Yb(IO₃)₃·2H₂O [P-1]; r2SCAN+rVV10; sizes of spin moments (with spin-orbit coupling, Yb): 0.87 μB; net spin moment (with spin-orbit coupling): 0.92 μB per formula unit
ErMn₄Fe₂Sn₆ [Cmm2]; r2SCAN (remark: 4f levels left out); theoretical band gap: 0.0 eV
Ba₂CaGa₂P₄ [C2/m]; r2SCAN+rVV10; rms displacement at 298 K (Ga, a): 0.094 Å; rms displacement at 298 K (Ga, b): 0.091 Å; rms displacement at 298 K (Ga, c): 0.102 Å; rms displacement at 298 K (P, a): 0.095 Å; rms displacement at 298 K (P, b): 0.091 Å; rms displacement at 298 K (P, c): 0.095 Å
indium vanadate [I4₁/amd]; HSE06; electronic permittivity: 4.21; refractive index: 2.05; birefringence: 0.125; reflectance below the gap: 0.119; electronic polarisability: 9.05 Å³ per formula unit
CrPd4PtP [P4/mmm]; r2SCAN; net magnetic moment: 0.5 μB/atom
HfSiS contact to 1L PtTe₂; r2SCAN+rVV10 with HSE06 band edges (remark: this method failed a lab check: a barrier's change between two contacts, against spectra); electron barrier: 0.820 eV; hole barrier: -0.169 eV
Cs₂C₁₄Te₃ [P1]; r2SCAN+rVV10; theoretical band gap: 0.0 eV
CdBeS₂ [Pmc2₁], free carriers (electrons); HSE06+SOC; Seebeck coefficient at 900 K (doping 1e+18 per cm³): -467 μV/K; Seebeck coefficient at 900 K (doping 1e+19 per cm³): -273 μV/K; Seebeck coefficient at 900 K (doping 1e+20 per cm³): -110 μV/K
Cr2ReO6 [P42/mnm]; HSE06; sizes of the largest moments within atomic spheres (Cr): 2.46 μB; sizes of the largest moments within atomic spheres (Re): 0.56 μB; vs measured: ordered moment = 1.63 μB (for Cr, 2 K, neutron powder diffraction), ordered moment = 0.26 μB (for Re, 2 K, neutron powder diffraction)
Cu₂CdSnTe₄ (101)/InF₃ (01-12) heterojunction; r2SCAN+rVV10 with HSE06 band edges; valence offset (film less substrate): 5.41 eV; conduction offset (film less substrate): -0.52 eV
ordered Na₂AgI₂.₅Cl₀.₅ [C2/m]; PBEsol; volume: 30 Å³/atom
Mn₅Al [Cmmm]; r2SCAN+SOC; bound on the energy product: 15 kJ/m³; spin magnetisation: 0.28 T
BaBi₂O₆ [P-31m], Va_Bi center; r2SCAN with HSE06 band edges; zero phonon line (hole capture at charge +1): 1.60 eV; relaxation energy (hole capture at charge +1): 1.07 eV
MnSn₆ [Cmcm]; PBEsol; formation energy: 0.1 eV/atom
Mg2SnS4 [Pnma], Sn vacancy; HSE06 (remark: further charges may be stable); transition level above valence band (+2/0): 1.72 eV; transition level below conduction band (+2/0): 1.52 eV; transition level above valence band (0/-2): 2.28 eV; transition level below conduction band (0/-2): 0.97 eV; transition level above valence band (-2/-4): 2.72 eV; transition level below conduction band (-2/-4): 0.52 eV
Ba₂OBrI [C2/m]; r2SCAN+D4; lowest optical phonon at the zone centre (negative if imaginary): 31.00 cm⁻¹; mean electronic relative permittivity: 3.087; long-wavelength refractive index (mean over directions): 1.757